Simulation summary

V2Ni13 (space group P-1) was studied in DFT-r2SCAN, where its hull distance equals 26 meV atom⁻¹, its energy of cohesion equals 4.75 eV per atom, its total DOS at the Fermi energy equals 0.99 per eV per atom, its γ_band equals 35.1 mJ/(mol K²) and its mass density equals 8.96 g cm⁻³. Y4Rh9Si5 (space group R-3m) was studied in DFT-r2SCAN, where its hull distance equals 27 meV atom⁻¹, its energy of cohesion equals 6.01 eV per atom, its total DOS at the Fermi energy equals 0.43 per eV per atom, its γ_band equals 18.4 mJ/(mol K²) and its mass density equals 8.06 g cm⁻³. Within DFT-r2SCAN, ScMgPt5Si2 (space group P4/mmm) is found to have a hull distance of 76 meV atom⁻¹, an energy of cohesion of 5.75 eV per atom, a total DOS at the Fermi energy of 0.42 per eV per atom, a γ_band of 9.00 mJ/(mol K²), a mass density of 12.9 g cm⁻³ and a formation energy E_f calculated with spin–orbit coupling (SOC) of -0.897 eV per atom. Within DFT-r2SCAN, La2Zn4AlGe3 (space group P-4m2) is found to have a hull distance of 36 meV atom⁻¹, an energy of cohesion of 3.41 eV per atom, a total DOS at the Fermi energy of 0.25 per eV per atom, a γ_band of 6.0 mJ/(mol K²) and a mass density of 6.61 g cm⁻³. Within DFT-r2SCAN, Ce2IrIn8 (space group P4/mmm) is found to have a hull distance of 0.0 meV atom⁻¹, an energy of cohesion of 3.65 eV per atom, a total DOS at the Fermi energy of 0.47 per eV per atom, a γ_band of 12.2 mJ/(mol K²), a mass density of 8.56 g cm⁻³ and a formation energy E_f calculated with spin–orbit coupling (SOC) of -0.539 eV per atom. Measurements on Ce2IrIn8 (P4/mmm) find a Sommerfeld coefficient of 1397 mJ/(mol K²) (from the heat capacity, on a single crystal). Sc2Fe3Ga (space group R-3m) was studied in DFT-r2SCAN, where its hull distance equals 22 meV atom⁻¹, its energy of cohesion equals 4.44 eV per atom, its total DOS at the Fermi energy equals 0.61 per eV per atom, its γ_band equals 8.58 mJ/(mol K²) and its mass density equals 5.96 g cm⁻³. Within DFT-r2SCAN, Sc2GeAs (space group R-3m) is found to have a hull distance of 127 meV atom⁻¹, an energy of cohesion of 4.82 eV per atom, a total DOS at the Fermi energy of 0.43 per eV per atom, a γ_band of 4.00 mJ/(mol K²) and a mass density of 4.76 g cm⁻³. Within r²SCAN+U, Tl2CdMoF6 (space group Fm-3m) is found to have a hull distance of 111 meV atom⁻¹, a total DOS at the Fermi energy of 0.15 per eV per atom, a γ_band of 3.6 mJ/(mol K²), a mass density of 7.01 g cm⁻³ and a formation energy E_f calculated with spin–orbit coupling (SOC) of -2.154 eV per atom. Mn3Co4Si (space group I4/mmm) was studied in DFT-r2SCAN, where its hull distance equals 40 meV atom⁻¹, its energy of cohesion equals 4.46 eV per atom, its total DOS at the Fermi energy equals 0.54 per eV per atom, its γ_band equals 10.24 mJ/(mol K²) and its mass density equals 7.96 g cm⁻³. Ca6Pd2Bi (space group Immm) was studied in DFT-r2SCAN, where its hull distance equals 59 meV atom⁻¹, its energy of cohesion equals 3.17 eV per atom, its total DOS at the Fermi energy equals 0.58 per eV per atom, its γ_band equals 12.33 mJ/(mol K²), its mass density equals 4.12 g cm⁻³ and its formation energy E_f calculated with spin–orbit coupling (SOC) equals -0.606 eV per atom. Co5Pd (space group C2/m) was studied in DFT-r2SCAN, where its hull distance equals 60 meV atom⁻¹, its energy of cohesion equals 4.57 eV per atom, its total DOS at the Fermi energy equals 0.78 per eV per atom, its γ_band equals 11.04 mJ/(mol K²) and its mass density equals 9.55 g cm⁻³. BaRhAl2 (space group Cmcm) was studied in DFT-r2SCAN, where its hull distance equals 61 meV atom⁻¹, its energy of cohesion equals 4.32 eV per atom, its total DOS at the Fermi energy equals 0.48 per eV per atom, its γ_band equals 4.56 mJ/(mol K²) and its mass density equals 5.11 g cm⁻³. Within DFT-r2SCAN, Ti2NiCu (space group P4/mmm) is found to have a hull distance of 76 meV atom⁻¹, an energy of cohesion of 4.67 eV per atom, a total DOS at the Fermi energy of 1.01 per eV per atom, a γ_band of 9.52 mJ/(mol K²) and a mass density of 6.53 g cm⁻³. Sc5PdPt2 (space group Pbam) was studied in DFT-r2SCAN, where its hull distance equals 79 meV atom⁻¹, its energy of cohesion equals 5.38 eV per atom, its total DOS at the Fermi energy equals 0.66 per eV per atom, its γ_band equals 12.48 mJ/(mol K²), its mass density equals 7.62 g cm⁻³ and its formation energy E_f calculated with spin–orbit coupling (SOC) equals -0.930 eV per atom. YGa2Ge2 (space group P-3m1) was studied in DFT-r2SCAN, where its hull distance equals 52 meV atom⁻¹, its energy of cohesion equals 3.92 eV per atom, its total DOS at the Fermi energy equals 0.25 per eV per atom, its γ_band equals 2.90 mJ/(mol K²) and its mass density equals 5.90 g cm⁻³. Hf3NbB4 (space group Amm2) was studied in DFT-r2SCAN, where its hull distance equals 23 meV atom⁻¹, its energy of cohesion equals 7.08 eV per atom, its total DOS at the Fermi energy equals 0.38 per eV per atom, its γ_band equals 7.12 mJ/(mol K²), its mass density equals 11.16 g cm⁻³ and its formation energy E_f calculated with spin–orbit coupling (SOC) equals -0.797 eV per atom. Within DFT-r2SCAN, ScNiZn11 (space group C2/m) is found to have a hull distance of 10 meV atom⁻¹, an energy of cohesion of 2.12 eV per atom, a total DOS at the Fermi energy of 0.38 per eV per atom, a γ_band of 11.6 mJ/(mol K²) and a mass density of 7.35 g cm⁻³. Within DFT-r2SCAN, Zr4MoPd3 (space group P4/mmm) is found to have a hull distance of 64 meV atom⁻¹, an energy of cohesion of 5.57 eV per atom, a total DOS at the Fermi energy of 0.95 per eV per atom, a γ_band of 17.92 mJ/(mol K²) and a mass density of 8.72 g cm⁻³. Within DFT-r2SCAN, Cr5S4 (space group I4/m) is found to have a hull distance of 65 meV atom⁻¹, an energy of cohesion of 3.98 eV per atom, a total DOS at the Fermi energy of 0.57 per eV per atom, a γ_band of 12.15 mJ/(mol K²) and a mass density of 4.35 g cm⁻³. Within DFT-r2SCAN, Sr5Zn2In (space group I4/mcm) is found to have a hull distance of 0.0 meV atom⁻¹, an energy of cohesion of 2.06 eV per atom, a total DOS at the Fermi energy of 0.62 per eV per atom, a γ_band of 11.76 mJ/(mol K²) and a mass density of 3.83 g cm⁻³. Within DFT-r2SCAN, Co3Ga3Ge (space group R-3m) is found to have a hull distance of 73 meV atom⁻¹, an energy of cohesion of 3.89 eV per atom, a total DOS at the Fermi energy of 0.40 per eV per atom, a γ_band of 6.65 mJ/(mol K²) and a mass density of 8.40 g cm⁻³. PaCuGe (space group P-6m2) was studied in DFT-r2SCAN, where its hull distance equals 7 meV atom⁻¹, its energy of cohesion equals 5.12 eV per atom, its total DOS at the Fermi energy equals 0.37 per eV per atom, its γ_band equals 2.64 mJ/(mol K²), its mass density equals 10.73 g cm⁻³ and its formation energy E_f calculated with spin–orbit coupling (SOC) equals -0.437 eV per atom. Within DFT-r2SCAN, BaCoGa2 (space group Cmcm) is found to have a hull distance of 159 meV atom⁻¹, an energy of cohesion of 3.38 eV per atom, a total DOS at the Fermi energy of 0.45 per eV per atom, a γ_band of 4.28 mJ/(mol K²) and a mass density of 6.14 g cm⁻³. Within DFT-r2SCAN, Mg2Rh5B2As (space group P4/mbm) is found to have a hull distance of 0.0 meV atom⁻¹, an energy of cohesion of 5.21 eV per atom, a total DOS at the Fermi energy of 0.39 per eV per atom, a γ_band of 9.3 mJ/(mol K²) and a mass density of 8.56 g cm⁻³. CaScRuO6 (space group P-31c) was studied in DFT-r2SCAN, where its hull distance equals 150 meV atom⁻¹, its energy of cohesion equals 5.42 eV per atom, its total DOS at the Fermi energy equals 0.27 per eV per atom, its γ_band equals 5.76 mJ/(mol K²) and its mass density equals 4.02 g cm⁻³. Within DFT-r2SCAN, La3Ni2 (space group R-3c) is found to have a hull distance of 47 meV atom⁻¹, an energy of cohesion of 4.40 eV per atom, a total DOS at the Fermi energy of 0.69 per eV per atom, a γ_band of 8.15 mJ/(mol K²) and a mass density of 6.53 g cm⁻³. Within DFT-r2SCAN, CaY2 (space group Cmcm) is found to have a hull distance of 65 meV atom⁻¹, an energy of cohesion of 3.38 eV per atom, a total DOS at the Fermi energy of 0.68 per eV per atom, a γ_band of 4.83 mJ/(mol K²) and a mass density of 3.35 g cm⁻³. Ba2Mg5Zn3 (space group Ibam) was studied in DFT-r2SCAN, where its hull distance equals 59 meV atom⁻¹, its energy of cohesion equals 1.80 eV per atom, its total DOS at the Fermi energy equals 0.58 per eV per atom, its γ_band equals 13.6 mJ/(mol K²) and its mass density equals 3.57 g cm⁻³. Ta4MnSi3 (space group I4/mcm) was studied in DFT-r2SCAN, where its hull distance equals 48 meV atom⁻¹, its energy of cohesion equals 6.71 eV per atom, its total DOS at the Fermi energy equals 0.31 per eV per atom, its γ_band equals 5.84 mJ/(mol K²), its mass density equals 11.88 g cm⁻³ and its formation energy E_f calculated with spin–orbit coupling (SOC) equals -0.584 eV per atom. Am2Nb2O7 (space group Cmc21) was studied in DFT-r2SCAN, where its hull distance equals 8 meV atom⁻¹, its energy of cohesion equals 6.47 eV per atom, its total DOS at the Fermi energy equals 0.52 per eV per atom, its γ_band equals 13.5 mJ/(mol K²), its mass density equals 8.65 g cm⁻³ and its formation energy E_f calculated with spin–orbit coupling (SOC) equals -3.069 eV per atom. CaCu2Al (space group R-3m) was studied in DFT-r2SCAN, where its hull distance equals 0.0 meV atom⁻¹, its energy of cohesion equals 3.64 eV per atom, its total DOS at the Fermi energy equals 0.39 per eV per atom, its γ_band equals 3.68 mJ/(mol K²) and its mass density equals 4.18 g cm⁻³. Within DFT-r2SCAN, PtAl6Si2 (space group P-62m) is found to have a hull distance of 93 meV atom⁻¹, an energy of cohesion of 4.30 eV per atom, a total DOS at the Fermi energy of 0.23 per eV per atom, a γ_band of 4.86 mJ/(mol K²), a mass density of 4.74 g cm⁻³ and a formation energy E_f calculated with spin–orbit coupling (SOC) of -0.240 eV per atom.